Crystal	Symmetry	Case	experiment	Theory	Remark	Result
CuAlGe2As4	I-4	wavelength: 193	-	HSE06 with independent particles	-	α at 193 nm based on the HSE06 electronic structure 168.82 per μm; ε_∞ (HSE06-IPA) 11.80
Ba6BiP3	P2_1/m	-	-	r2SCAN+rVV10 and r2SCAN	-	frequency of the strongest IR mode 184 cm-1; integrated IR intensity (strongest peak) 745 km/mol; total integrated IR intensity 4158 km/mol; highest infrared-active longitudinal optical mode frequency 245 cm-1
SrAu2Te2	I41/amd	-	-	r2SCAN+rVV10	-	in-plane (ab) electron effective mass 0.41 mₑ; electron m* (∥ c) 0.20 mₑ
RbZnScSe3	Cmcm	-	-	r2SCAN+rVV10 shifted to the HSE06 gap	-	calculated absorption onset energy minus bandgap 0.10 eV; direct absorption onset at α = 10 μm⁻¹ 3.17 eV; direct absorption coefficient at 589 nm 0.00 per μm; limiting efficiency of a 0.5-micrometre-thick solar cell based on the direct absorption spectrum 8.7 %
Ti2Ag	I4/mmm	Au substituting for Ti, 1 in 18	-	HSE06	-	substitution energy 0.20 eV
Sr5Pd4	C2/m	-	-	r2SCAN	-	bare plasma frequency ω_pl 2.64 eV; v_F,rms 4.99 ×10⁵ m/s; interconnect figure of merit ρλ 38.6 ×10⁻¹⁶ Ω m²; ħω_p,min 2.14 eV; maximum Drude plasma frequency 3.24 eV; ρλ along the most favorable axis 27.9 ×10⁻¹⁶ Ω m²
SrCa2BiN	P4/mmm	H in an interstitial position	-	r2SCAN+rVV10 with HSE06 band edges	further charges may be stable	transition level ε(+1/-1) measured from the VBM 0.75 eV; transition level ε(+1/-1) measured down from the CBM 0.08 eV
moncheite (platinum ditelluride)	-	under +2.25% shear between [1-100] and [11-20]	PtTe2 (layered 1T, P-3m1): band gap 0.5 eV (monolayer, scanning tunneling spectroscopy)	HSEsol	-	calculated energy gap 0.00 eV
NaLa2PaSe6	R3	-	-	r2SCAN+rVV10	-	calculated min. direct gap (incl. SOC) 1.85 eV
La2OSeF2	P63/m	-	-	r2SCAN	-	electron polaron coupling constant α 2.88; electron polaron binding energy 131 meV; electron polaron effective mass 1.7 mₑ; Fröhlich coupling constant α for holes 3.58; stabilisation energy of the hole polaron 165 meV
MgNb3O8	Cm	-	-	r2SCAN	-	44 component of the elastic stiffness tensor in Voigt notation 37.8 GPa; 55 component of the elastic stiffness tensor in Voigt notation 40.8 GPa; 66 component of the elastic stiffness tensor in Voigt notation 41.8 GPa; 15 component of the elastic stiffness tensor in Voigt notation -4.7 GPa; 25 component of the elastic stiffness tensor in Voigt notation -4.4 GPa; 35 component of the elastic stiffness tensor in Voigt notation 5.1 GPa
film of face-centered cubic silver (110) on cubic potassium hexafluorosilicate (110), lattice match 3	-	-	-	r2SCAN+rVV10 with HSE06 band edges	this method failed a lab check: a barrier's change between two metals on one substrate	Φ_Bn 3.59 eV; Φ_Bp 6.61 eV
bixbyite indium sesquioxide	Ia-3	defect pair of Sn substituting for In and Zn substituting for In	-	HSE06	the host may rearrange around Zn_In(+1)	binding energy for Fermi level at the host's own trapped hole's level (isolated defects minus complex) -0.33 eV
alpha-Al2O3	R-3c	C on Al's site next to Hf on Al's site	-	HSE06	-	binding energy for (C_{Al}-Hf_{Al})^{+2} from C_{Al}^{+1} + Hf_{Al}^{+1} (isolated defects minus complex) 0.72 eV
Cr3Si-type V3As	-	-	-	r2SCAN	-	unscreened Drude plasma energy 2.40 eV; solar absorptance at zero transmittance 37 %; visible light transmission (VLT) through a 10 nm film 12 %; interband ε_2 averaged over 800–2500 nm 49
Cu2HgO4	I41/a	C on O's site	-	r2SCAN with HSE06 band edges	further charges may be stable	ZPL position for electron capture by a center of charge +2 0.89 eV; d_FC (electron capture, initial charge state +2) 0.32 eV; luminescence peak if a centre of charge +2 captures an electron radiatively 0.57 eV; luminescence band width at 300 K for capture of an electron by the defect with charge +2 0.32 eV